Calculated properties

MnSrOSe (space group P2_1/m, monoclinic)
functional: r²SCAN
computed Eg: 2.05 eV

CaCu2GeTe4 (space group I-42m, tetragonal), -2.4% biaxial strain in the (100) plane
functional: HSE
computed Eg: 1.33 eV

orthorhombic perovskite GaNdO3
functional: r²SCANh
remark: 4f levels left out
computed Eg: 5.58 eV
measured: band gap 3.8 eV (single crystal)

MnGdTlS3 (space group Cmcm, orthorhombic)
functional: HSE
computed Eg: 2.76 eV

Te4As3PO2 (space group Cm, monoclinic)
functional: MN12-SX
computed Eg: 0.87 eV

GaNiTa (space group Cmcm, orthorhombic), -3% biaxial strain in the (010) plane
functional: HSE
computed Eg: 0.00 eV

AlGa2N3 (space group Imm2, orthorhombic)
functional: GW (G0W0@r²SCAN)
computed Eg: 4.19 eV
measured: AlGa2N3 (alloy, P63mc): band gap 4.09 eV (film, photoluminescence peak)

Au2Cu2Mg6Ba (space group Amm2, orthorhombic), on the lattice of BaMg6Ag2Au2
functional: GGA-PBEsol
computed Eg: 0.00 eV